DFT (r2SCAN) run on olivine Mn₂GeS₄, absolute temperature 600 K finished: median free path ℓ of the phonons that carry heat = 16 nm, median speed of heat-carrying phonons = 2.6 km/s, median phonon lifetime (heat-carrying modes) = 5.0 ps
PET-OMAD-S (machine-learned potential) run on Ge₆SSe₃Te₂ (P3m1) finished: atomic volume = 22.8 Å^3/atom
DFT (r2SCAN) run on HfNi2ZnSb2 (I-42d) finished: principal component of the electric field gradient at the antimony site = -13.4 ×10²¹ V/m², Sb quadrupolar asymmetry parameter ηQ = 0.83, magnitude of the Sb quadrupole coupling constant = 176 MHz, highest Sb NQR frequency = 47.8 MHz
DFT (r2SCAN) run on K₂BaMo₂O₈ (R3̄m) finished: density-of-states mass of conduction electrons = 6.9 m_0, NC (300 K) = 4.5e+20 cm⁻³, energy offset of the second conduction band from the first = 0.11 eV, hole mass = 6.0 m_0, hole DOS mass mdh = 6.7 m_0, effective density of states for holes at T = 300 K = 4.4e+20 cm⁻³
hybrid DFT (HSE06) run on Hf₁₆.₆₇Si₁₆.₆₇O₆₆.₆₇ glass (at.%), iron incorporated on the silicon site (Fe_Si) (remark: this method missed its lab check; a learned potential made the glass) finished: standard deviation over sites of the vertical charge transition level above the VBM, charge +1 to 0 = 1.31 eV, standard deviation over sites of the vertical charge transition level above the VBM, charge 0 to -1 = 0.29 eV, standard deviation over sites of the vertical charge transition level above the VBM, charge -1 to 0 = 0.16 eV, standard deviation over sites of the vertical charge transition level above the VBM, charge -1 to -2 = 0.43 eV, standard deviation over sites of the vertical charge transition level above the VBM, charge -2 to -1 = 0.62 eV, standard deviation over sites of the vertical charge transition level above the VBM, charge -3 to -2 = 0.29 eV
DFT (r2SCAN) run on ZrO₂ with a Ru₃Pt overlayer (remark: a learned potential made the glass; this method failed a lab check: effective work function on HfO₂) finished: WF_eff = 4.64 eV
r2SCAN+rVV10 with HSE06 band edges run on ordered GeSe₀.₇₅S₀.₂₅ (P1̄), arsenic incorporated on the germanium sublattice (As_Ge), Wyckoff 2i, x = 0.24, y = 0.87, z = 0.38, growth conditions giving the defect its lowest formation energy finished: defect formation energy at the valence band maximum (q = +1) = 0.34 eV, defect formation energy at the valence band maximum (q = 0) = 1.34 eV, defect formation energy at the valence band maximum (q = -1) = 2.06 eV
r2SCAN with HSE06 band edges run on CuAlSeS (I2₁2₁2₁), antisite aluminum on the copper sublattice (Al_Cu) (remark: further charges may be stable) finished: unpaired electron number in the q = +2 state = 0.00, unpaired electron number in the q = 0 state = 0.00, unpaired electron number in the q = -1 state = 1
DFT (r2SCAN) run on RhCuSn4 (I4/mcm) finished: atomic volume = 20.4 Å^3/atom
DFT (r2SCAN) run on Li4Ca2MgSi2N6 (C2/m), at 300 K finished: a-axis κph within one 100 nm crystallite = 5.4 W/mK, κL ∥ b (within one 100 nm grain) = 5.0 W/mK, c-axis lattice thermal conductivity of a single 100 nm grain = 5.8 W/mK
DFT (r2SCAN) run on LiTlSiF₆ (P312) finished: occupation n_6s per Tl atom = 1.9, occupied Tl 6s band center relative to the valence band maximum = -1.19 eV, occupation n_6p per Tl atom = 0.3, occupied Tl 6p band center relative to the valence band maximum = -3.45 eV, occupation n_3p per Si atom = 0.7, occupied Si 3p band center relative to the valence band maximum = -5.21 eV
DFT (r2SCAN) run on ScHf₃ (P6₃/mmc) finished: occupation n_3d per Sc atom = 1.8, occupied Sc 3d band centre relative to EF = -1.34 eV, occupation n_5d per Hf atom = 3.1, occupied Hf 5d band centre relative to EF = -1.41 eV
r2SCAN+rVV10 run on C₁₄H₁₈Cl₂N₂Pd (P1̄) finished: effective mass of holes at 3° to the b-axis = 15 m_0
r2SCAN with HSE06 band edges run on Ba₄Sn₃O₁₀ (I4/mmm), oxygen self-interstitial (Oᵢ) (remark: further charges may be stable) finished: PL band width W(300 K) for electron capture by the +1 state = 0.67 eV
PET-MAD-S 1.6 (machine-learned potential) run on Ag2HgSnS4 (I-42m) finished: softest optical mode frequency at q = 0 (negative if unstable) = 22.37 cm⁻¹
HSE06 + spin-orbit coupling run on LiPF₆ (R3̄), holes (remark: The holes are so heavy that they may hop rather than move in bands, which the calculation assumes) finished: maximum power factor divided by relaxation time at 300 K = 9.4 ×10¹⁰ W/(m K² s), maximum power factor divided by relaxation time at 600 K = 7.1 ×10¹⁰ W/(m K² s), maximum power factor divided by relaxation time at 900 K = 5.6 ×10¹⁰ W/(m K² s)
DFT (r2SCAN) run on InNbO4 (Cmcm) finished: compression modulus = 75 GPa; vs experiment: InNbO4 (P2/c): bulk modulus = 179 GPa (powder, synchrotron X-ray diffraction under pressure)
DFT (r2SCAN) run on LaMn2SiN (Cmcm) (remark: may be too low, without LO-TO splitting) finished: ω_max = 644 cm⁻¹
RPBE run on Ba4Ni2Zn (P-3m1), (0001) surface, slab: large (remark: relaxed again to a volume 15% larger than its try's) finished: RPBE-calculated hydrogen adsorption energy ΔE_H* = -0.61 eV, RPBE-calculated sulfur adsorption energy ΔE_S* = -2.91 eV, RPBE adsorption energy of H relative to that of S = 2.30 eV
DFT (r2SCAN) run on TaCo6Zn (Fm-3m) finished: total magnetic moment per atom = 0.89 Bohr magnetons per atom
r2SCAN+rVV10 with HSE06 band edges run on HfS₂ (R3̄m), oxygen incorporated on the sulfur sublattice (O_S), in the growth limit that most favours this defect finished: ΔHf (EF = E_VBM + Eg/2) = 0.57 eV
DFT (r2SCAN) run on MgPd₃Au₄ (C222) finished: 450 nm reflectance = 53 %, 550 nm reflectance = 58 %, 633 nm reflectance = 61 %, 650 nm reflectance = 61 %
r2SCAN+rVV10 run on BiTeCl/GaSe vdW heterojunction finished: Eb = 10.25 meV/Å^2, vertical distance between the layers = 3.406 Å, interfacial dipole = 0.029 eV
r2SCAN+rVV10 run on C₂H₃KS₃ (P2₁/c), (100) surface, H-terminated, with 2 H, C and 2 S beneath finished: shift of the outer H atoms toward the vacuum, relative to the slab midplane = -0.02 Å
DFT (r2SCAN) run on Mn₂CoPd (P4/mmm) finished: density of states at the Fermi level = 0.30 per eV per atom
PBE0 run on polar orthorhombic HfO₂ (Pca2₁), yttrium-fluorine pair (Y_Hf–F_O) finished: transition level ε(0/+) measured from the VBM = 0.81 eV
DFT (r2SCAN) run on EuPd₃Al₂ (P6/mmm) finished: europium 5d density of states at the Fermi energy per eV per europium atom = 0.49, europium 4f density of states at the Fermi energy per eV per europium atom = 0.75, palladium 4d density of states at the Fermi energy per eV per palladium atom = 0.12, aluminum 3p density of states at the Fermi energy per eV per aluminum atom = 0.31
DFT (r2SCAN) run on TiNiAl₂ (P4/mmm) finished: width of the hyperbolic region = 0.00 eV, mean imaginary part of the interband dielectric function from 800 to 2500 nm = 41
DFT (r2SCAN) run on Sc2Pd2Al (Immm) finished: 400–700 nm absorption cross section per volume of a sphere in water in the small-particle limit = 22 μm²/μm³, 700–1350 nm absorption cross section per volume of a sphere in water in the small-particle limit = 6.4 μm²/μm³
r2SCAN+rVV10 run on Ba₈Pt₃Ag (R3̄m) finished: theoretical electronic band gap = 0.00 eV
HSE06 with r2SCAN's spin-orbit shift run on WTeSe on GaSe finished: theoretical bandgap of the bottom layer = 2.98 eV, theoretical bandgap of the top layer = 1.49 eV
DFT (r2SCAN) run on LaYSn₆ (P4/mmm) finished: electronic density of states N(EF) with SO coupling = 0.64 per eV per atom